an optimally tuned hybrid with spin-orbit coupling run on chalcopyrite CdSiP2 finished: computed band gap = 2.1 eV [measured: band gap = 2.2 eV]
DFT-r2SCAN run on Co2 Cu3 O8 (R3m) finished: magnetization M = 0.1 Bohr magnetons per atom